Computed values

Crystal, Symmetry, Functional, Theoretical least direct gap with spin-orbit coupling [eV], experiment
La₃Te₆Y, Pnnm, r2SCAN+rVV10, 0.12, -
Ca₂Cl₉Cs₃Sn, P3̄m1, r2SCAN+rVV10, 4.10, -
In₂O₄Ra, P2₁/m, r²SCAN, 2.63, -
HgGeI4, C2/m, r2SCAN+rVV10, 1.54, -
NaNiPaSe₃, Cmcm, r²SCAN, 0.50, -
Ti2OsPtSb2, I-42d, r²SCAN, 0.94, -
HfZrO4, P4/nbm, r²SCAN, 4.46, -
Br₆CsHfRb, P3̄1c, r2SCAN+rVV10, 3.64, -
GaOSeTl, Pca2₁, r2SCAN+rVV10, 1.24, -
HPaSe₂, R3m, r2SCAN+rVV10, 1.36, -
ordered MoTe₁.₅S₀.₅, P3m1, r2SCAN+rVV10, 0.42, -
Ra3SrSe4, Cmmm, r2SCAN+rVV10, 2.24, -
Cs2NaYI6, Fm-3m, r2SCAN+rVV10, 3.31, "Cs2NaYI6 (P21/c): optical gap = 3.65 eV (powder, diffuse reflectance)"
Pb₂RaSr₃, Pmc2₁, r²SCAN, 0.15, -
Cl₆Ge₂NaTl, C2/c, r2SCAN+rVV10, 3.46, -
ReH₇C₂O₅, P1̄, r2SCAN+rVV10, 3.59, -
O₅PbRbV, C2/c, r²SCAN, 1.65, -